First-principles data

crystal, symmetry, system, theory, result, measured
triiron tetraselenide, P-42m, -, HSE06, calculated direct band gap 1.87 eV, -
cubic perovskite AgF3Ni, -, start: HSE06, DFT (HSE06), HSE06 starting-point band gap for G0W0 3.62 eV, -
BaSrZrO4, I4mm, -, r²SCAN, calculated density 5.56 g/cm3; E_compound − E_competing phases 48 meV per atom; cohesive energy per atom 6.35 eV atom⁻¹, -
PmAu5Zn, I-4m2, -, r²SCAN, formation energy -0.52 eV atom⁻¹, -
Ba2Cl3Te, I4/mmm, -, r²SCAN, calculated density 4.01 g/cm3; E_compound − E_competing phases 37 meV per atom; cohesive energy per atom 4.24 eV atom⁻¹, -
Co7F24Na5, P-1, -, r2SCAN+U, calculated density 3.68 g/cm3, -
AgBMgO3, C2/c, in the NaMgBO3 lattice, PBE0@PBE, calculated minimum direct energy gap 4.322 eV, -
Ca2HgN, Cmcm, -, r2SCAN+rVV10, "optical transmission window width above the lowest-energy plasmon 0.00 eV; width of the photon-energy interval showing hyperbolic behaviour 0.51 eV; CIELAB chroma 7; L* 65; a* (+ red, − green) 7; colour coordinate b* 1", -
B2AsSb, R3m, at 8 GPa, rSCAN, harmonic average of the effective mass of holes over crystal directions 0.218 m₀, -
4H-carborundum (10-10), -, "8.0 Å slab, dangling bonds saturated with H", MS2, CBM depth below vacuum 2.20 eV, -
cubic perovskite potassium magnesium hydride, -, uniaxially strained by -0.75% along [111], GGA-PBE, calculated bandgap 2.62 eV, -
beta-cristobalite silicon(IV) oxide, I-42d, -, GGA-PBEsol, electron effective mass m* 0.55 m₀, "SiO2 (amorphous): electron mass 0.5 m_e (film, tunnelling effective mass, thermally grown thin oxide, Fowler-Nordheim tunnelling)"
HfNbNi4Si4, P4/mmm, -, r²SCAN, formation energy -0.68 eV atom⁻¹, -
zinc-blende cadmium(II) selenide, F-43m, under biaxial strain of +1.6% in the (001) plane, GGA-PBEsol, lowest ω_opt(Γ) (< 0 if imaginary) 162.5 cm⁻¹; mean κ_lat (T = 300 K) 8.788 W/m-K; phonon thermal conductivity perpendicular to the c-axis at 300 K 8.842 W/m-K; c-axis component of the lattice thermal conductivity tensor at 300 K 8.682 W/m-K; Tr(κL)/3 at 300 K with zero isotopic mass variance 9.065 W/m-K, "CdSe (hexagonal, P63mc): thermal conductivity 6.9 W/(m K) (single crystal, along c, undoped); unstrained CdSe (hexagonal, point group 6mm, P63mc): thermal conductivity 6.2 W/(m K) (single crystal, in the basal plane, 293 K); unstrained CdSe (wurtzite, P63mc): thermal conductivity 0.09 W/(cm K) (300 K)"
B2AsBi, P-4m2, -, PET-OMat-S (machine-learned potential), formation energy 0.53 eV atom⁻¹, -
Rb2ZnO2, Ibam, -, r²SCAN, magnetic moment per atom 0.00 Bohr magnetons per atom, -
WHfC2, P-6m2, -, GGA-PBEsol, phonon contribution to the basal-plane electrical resistivity at 300 K 14.76 μΩ·cm; c-axis resistivity due to electron-phonon scattering at 300 K 8.635 μΩ·cm; electron-phonon mass enhancement parameter λ 0.451; electron MFP at 300 K 10.56 nm, -
Cs3F5Fe, C2/m, -, r2SCAN+U, calculated density 4.56 g/cm3; E_compound − E_competing phases 129 meV per atom, -
AuCGeNb, R3m, -, PET-MAD-S 1.6 (machine-learned potential), lowest ω_opt(Γ) (< 0 if imaginary) 53.88 cm⁻¹, -
lithium metagallate, Pmc2_1, -, r2SCAN+rVV10, magnetic moment per atom 0.00 Bohr magnetons per atom, -
wurtzite aluminium nitride, -, under biaxial strain of -1% in the (0001) plane, GW (G0W0 from PBEsol), calculated minimum direct energy gap 6.006 eV, "unstrained AlN (wurtzite, P63mc): band gap 5.9 eV (300 K)"
chromium(IV) fluoride, Imm2, -, r2SCAN+U, cell volume per atom 15.9 Å³/atom, CrF4 (C2/c): volume 12.42 Å³/atom (diffraction)
Cs3NbTe4, P-421c, -, r²SCAN, magnetic moment per atom 0.00 Bohr magnetons per atom, -
tungsten tetrabromide oxide, I4, -, r2SCAN+D4, formation energy -1.00 eV atom⁻¹, "formation enthalpy -130.1 kcal/mol, or -0.9403 eV/atom (298 K)"
antifluorite Rb2S, Fm-3m, -, GW (G0W0 from PBE), calculated bandgap 3.59 eV, -
"AlSb:Hg ([Hg] = 10^20.4 cm⁻³, growth temperature 900 °C, anion share 0.95)", -, -, VASP (PBEsol), log10 of the free hole concentration p in cm⁻³ 20.39; solute supersaturation Δμ 0.203 eV, -
CaHf2O6Sr, R3, -, PBE0, cell volume per atom 14.1 Å³/atom, -
C2CaNi, P4_1, -, GGA-PBE, magnetic moment per atom 0.00 Bohr magnetons per atom, -
Be3Br4I4Zn, C2, -, r2SCAN+rVV10, calculated bandgap 3.90 eV, -
AgBiSr, P6_3/mmc, -, r²SCAN, calculated density 7.40 g/cm3; cohesive energy per atom 3.04 eV atom⁻¹; density of states at the Fermi level 0.01 per eV per atom, -
dicesium selenide, Fm-3m, -, an optimally tuned hybrid with spin-orbit coupling, calculated bandgap 3.77 eV, -
CaF2, Fm-3m, at 8 GPa, GGA-PBEsol, calculated minimum direct energy gap 7.981 eV, CaF2 (Fm-3m) at ambient pressure: smallest direct gap 12.1 eV (far-UV reflectance)